Rn has no positive electron affinity: its atomic anion is unbound.

What is the electron affinity of Th? It is 0.61 eV.